formula, symmetry, system, method, remark, result, observed
Sc5Ir2Ga5, Immm, -, r2SCAN meta-GGA, -, formation energy relative to the convex hull 36 meV/atom; E_coh 4.86 eV/atom; density of states at the Fermi level 0.61 per eV per atom; unrenormalised electronic heat capacity coefficient 17.3 mJ/(mol K²); volumetric mass density 7.35 g/cc; formation energy E_f calculated with spin–orbit coupling (SOC) -0.806 eV/atom, -
cubic Fe₇Ga, Im-3m, -, "r2SCAN, quasi-harmonic to first order, at constant pressure, with the electrons' part, if any", -, heat capacity at constant pressure at 300 K (r2SCAN) 188.0 J/(mol K), -
orthorhombic Fe₂GaPt₅, Pbam, -, r2SCAN meta-GGA, -, formation energy relative to the convex hull 1 meV/atom; E_coh 5.49 eV/atom; density of states at the Fermi level 0.45 per eV per atom; unrenormalised electronic heat capacity coefficient 8.48 mJ/(mol K²); volumetric mass density 16.55 g/cc; formation energy E_f calculated with spin–orbit coupling (SOC) -0.392 eV/atom, -
trigonal As₂Cd₂Sr, P-3m1, -, r2SCAN+rVV10, -, vibrational entropy at 50 K 31.0 J/(mol K); vibrational entropy at 100 K 84.5 J/(mol K); vibrational entropy at 200 K 159.5 J/(mol K); vibrational entropy at 298 K 206.5 J/(mol K); vibrational entropy at 600 K 292.5 J/(mol K); vibrational entropy at 1000 K 356.0 J/(mol K), -
trigonal F₆InMoZn, P312, -, r2SCAN+U, -, vibrational entropy at 50 K 43.2 J/(mol K); vibrational entropy at 100 K 102.6 J/(mol K); vibrational entropy at 200 K 202.5 J/(mol K); vibrational entropy at 298 K 276.3 J/(mol K); vibrational entropy at 600 K 422.1 J/(mol K); vibrational entropy at 1000 K 534.6 J/(mol K), -
monoclinic CuGeS₃, P2₁/m, -, r2SCAN+rVV10, -, vibrational entropy at 50 K 17.5 J/(mol K); vibrational entropy at 100 K 50.5 J/(mol K); vibrational entropy at 200 K 107.5 J/(mol K); vibrational entropy at 298 K 149.5 J/(mol K); vibrational entropy at 600 K 231.5 J/(mol K); vibrational entropy at 1000 K 294.0 J/(mol K), -
monoclinic CeNa₂Se₄Tl, P2/m, -, r2SCAN+rVV10, -, formation energy relative to the convex hull 46 meV/atom; E_coh 3.77 eV/atom; density of states at the Fermi level 0.72 per eV per atom; unrenormalised electronic heat capacity coefficient 13.52 mJ/(mol K²); volumetric mass density 5.61 g/cc; formation energy E_f calculated with spin–orbit coupling (SOC) -1.286 eV/atom, -
orthorhombic AlEr₂Si₂, Immm, -, r2SCAN meta-GGA, -, formation energy relative to the convex hull 0.0 meV/atom; density of states at the Fermi level 0.45 per eV per atom; unrenormalised electronic heat capacity coefficient 5.35 mJ/(mol K²); volumetric mass density 7.06 g/cc, -
Pb3ZrTi2O9, Cm, -, r2SCAN meta-GGA, -, vibrational entropy at 50 K 52 J/(mol K); vibrational entropy at 100 K 132 J/(mol K); vibrational entropy at 200 K 274 J/(mol K); vibrational entropy at 298 K 387 J/(mol K); vibrational entropy at 600 K 621 J/(mol K); vibrational entropy at 1000 K 806 J/(mol K), -
Hf2TiAl, P4/mmm, -, r2SCAN meta-GGA, -, formation energy relative to the convex hull 35 meV/atom; E_coh 5.49 eV/atom; density of states at the Fermi level 0.81 per eV per atom; unrenormalised electronic heat capacity coefficient 7.60 mJ/(mol K²); volumetric mass density 9.45 g/cc; formation energy E_f calculated with spin–orbit coupling (SOC) -0.238 eV/atom, -
tetragonal BaF₆Sr₂, I4/mmm, -, r2SCAN meta-GGA, -, vibrational entropy at 50 K 18.9 J/(mol K); vibrational entropy at 100 K 72.9 J/(mol K); vibrational entropy at 200 K 180.9 J/(mol K); vibrational entropy at 298 K 259.2 J/(mol K); vibrational entropy at 600 K 408.6 J/(mol K); vibrational entropy at 1000 K 522.0 J/(mol K), -
MnP-type NiSi, -, +0.75% [010] uniaxial strain, PBEsol+DMFT, -, Sommerfeld parameter γ 1.138 mJ/(mol K²), unstrained NiSi (Pnma): Sommerfeld coefficient = 1.73 mJ/(mol K²)
TaMo6, R-3, -, PBEsol+DMFT, -, Sommerfeld parameter γ 9.275 mJ/(mol K²), -
rhombohedral ScSeTeY, R3m, -, r2SCAN meta-GGA, -, formation energy relative to the convex hull 60 meV/atom; E_coh 4.89 eV/atom; density of states at the Fermi level 0.13 per eV per atom; unrenormalised electronic heat capacity coefficient 1.20 mJ/(mol K²); volumetric mass density 5.73 g/cc; formation energy E_f calculated with spin–orbit coupling (SOC) -1.651 eV/atom, -
monoclinic As₂Gd₅IO₁₀, C2/m, -, r2SCAN meta-GGA, -, heat capacity at constant volume (50 K) 88 J/(mol K); heat capacity at constant volume (100 K) 193 J/(mol K); heat capacity at constant volume (200 K) 313 J/(mol K); heat capacity at constant volume (298 K) 371 J/(mol K); heat capacity at constant volume (600 K) 425 J/(mol K); heat capacity at constant volume (1000 K) 439 J/(mol K), -
tetragonal Ga₂RhTi₃, P4/mmm, -, r2SCAN meta-GGA, -, formation energy relative to the convex hull 69 meV/atom; E_coh 4.78 eV/atom; density of states at the Fermi level 0.67 per eV per atom; unrenormalised electronic heat capacity coefficient 9.54 mJ/(mol K²); volumetric mass density 6.96 g/cc, -
tetragonal AlHf₅Pb₂, I4/mcm, -, r2SCAN meta-GGA, -, formation energy relative to the convex hull 0.0 meV/atom; E_coh 5.39 eV/atom; density of states at the Fermi level 0.78 per eV per atom; unrenormalised electronic heat capacity coefficient 14.64 mJ/(mol K²); volumetric mass density 12.87 g/cc; formation energy E_f calculated with spin–orbit coupling (SOC) -0.273 eV/atom, -
orthorhombic Co₂Si₄Y, Pnma, -, r2SCAN meta-GGA, -, formation energy relative to the convex hull 92 meV/atom; E_coh 5.13 eV/atom; density of states at the Fermi level 0.24 per eV per atom; unrenormalised electronic heat capacity coefficient 3.92 mJ/(mol K²); volumetric mass density 5.46 g/cc, -
orthorhombic Au₅Cu₆Mn, Immm, -, r2SCAN meta-GGA, -, formation energy relative to the convex hull 33 meV/atom; E_coh 3.72 eV/atom; density of states at the Fermi level 0.33 per eV per atom; unrenormalised electronic heat capacity coefficient 9.2 mJ/(mol K²); volumetric mass density 13.7 g/cc; formation energy E_f calculated with spin–orbit coupling (SOC) -0.090 eV/atom, -
tetragonal FeNb₄Ta₅, P4/mmm, -, r2SCAN meta-GGA, -, formation energy relative to the convex hull 38 meV/atom; E_coh 7.00 eV/atom; density of states at the Fermi level 1.15 per eV per atom; unrenormalised electronic heat capacity coefficient 27.1 mJ/(mol K²); volumetric mass density 12.76 g/cc; formation energy E_f calculated with spin–orbit coupling (SOC) 0.010 eV/atom, -
orthorhombic Al₂S₄Sr, Cccm, -, r2SCAN meta-GGA, -, heat capacity at constant volume (50 K) 36.4 J/(mol K); heat capacity at constant volume (100 K) 81.2 J/(mol K); heat capacity at constant volume (200 K) 130.2 J/(mol K); heat capacity at constant volume (298 K) 150.5 J/(mol K); heat capacity at constant volume (600 K) 168.0 J/(mol K); heat capacity at constant volume (1000 K) 172.2 J/(mol K), -
orthorhombic BaGa₂MgPt, Imm2, -, r2SCAN meta-GGA, -, formation energy relative to the convex hull 77 meV/atom; E_coh 3.68 eV/atom; density of states at the Fermi level 0.41 per eV per atom; unrenormalised electronic heat capacity coefficient 4.85 mJ/(mol K²); volumetric mass density 7.25 g/cc; formation energy E_f calculated with spin–orbit coupling (SOC) -0.641 eV/atom, -
NbWMoSe6, Cm, -, PBEsol+DMFT, -, Sommerfeld parameter γ 10.557 mJ/(mol K²), -
hexagonal F₆Na₂Y, P-62m, -, r2SCAN meta-GGA, -, formation energy relative to the convex hull 70 meV/atom; E_coh 4.55 eV/atom; density of states at the Fermi level 0.83 per eV per atom; unrenormalised electronic heat capacity coefficient 17.73 mJ/(mol K²); volumetric mass density 3.79 g/cc, -
tetragonal Fe₂Ir₅Ni₂Si, P4/mmm, -, PBEsol+DMFT, -, Sommerfeld parameter γ 46.94 mJ/(mol K²), -
trigonal Cr₃GaS₆, P3m1, -, r2SCAN meta-GGA, -, formation energy relative to the convex hull 5 meV/atom; E_coh 4.09 eV/atom; density of states at the Fermi level 0.06 per eV per atom; unrenormalised electronic heat capacity coefficient 1.5 mJ/(mol K²); volumetric mass density 3.76 g/cc, -
tetragonal LaN₂Ni, P4/mmm, -, PBEsol+DMFT, -, Sommerfeld parameter γ 6.360 mJ/(mol K²), -
"non-crystalline SiB:H (48 at.% Si, 29 at.% B and 23 at.% H, mass density 2.258 g cm⁻³)", -, -, r2SCAN+rVV10, a learned potential made the glass, S_vib at T = 300 K 1.59 k_B per atom; zero-point energy 121 meV/atom, -
cubic Cu₃Nb, Pm-3m, in the unit cell of NbRu₃, PBEsol+DMFT, -, Sommerfeld parameter γ 28.616 mJ/(mol K²), -
tetragonal In₈La₂Rh, P4/mmm, -, r2SCAN meta-GGA, -, heat capacity at constant volume (50 K) 144 J/(mol K); heat capacity at constant volume (100 K) 227 J/(mol K); heat capacity at constant volume (200 K) 261 J/(mol K); heat capacity at constant volume (298 K) 268 J/(mol K); heat capacity at constant volume (600 K) 273 J/(mol K); heat capacity at constant volume (1000 K) 274 J/(mol K), -
rhombohedral AuCoO₂, R-3m, -, r2SCAN meta-GGA, -, S at 298.15 K 75.16 J/(mol K), -
hexagonal Ni₇Si, P-6m2, -, PBEsol+DMFT, -, Sommerfeld parameter γ 84.00 mJ/(mol K²), -